Computed values

## GaS (gallium(II) sulfide), neutral vacancy on the Ga sublattice (V_Ga) in a sheet, 36-atom simulation cell
r2SCAN+rVV10 results
remark: doubtful
WF: 6.51 eV

## sulvanite-type copper niobium selenide
GGA-PBEsol results
wavenumber of the lowest-lying optical phonon at the Brillouin zone centre (negative if imaginary): 73.01 cm-1
mean clamped-ion dielectric constant: 7.827
κl,avg (300 K): 6.083 W/m·K
average lattice thermal conductivity of the isotopically pure crystal at room temperature: 6.188 W/m·K
static refractive index n(0) averaged over directions: 2.798
Δn (ne − no): 0.000

## D022 VAl3 [I4/mmm], -1.6% uniaxial strain along [110]
GGA-PBEsol results
wavenumber of the lowest-lying optical phonon at the Brillouin zone centre (negative if imaginary): 222.9 cm-1

## shandite Ni3Sn2S2
GGA-PBEsol results
ρab (phonon-limited, 300 K): 34.60 μΩ-cm
ρph(300 K) along c: 80.19 μΩ-cm
λe-ph: 0.399
electron mean free path λ (300 K): 5.840 nm
experiment: resistivity 40 μΩ cm (polycrystal, 98% dense, 300 K, Linseis LSR3-800)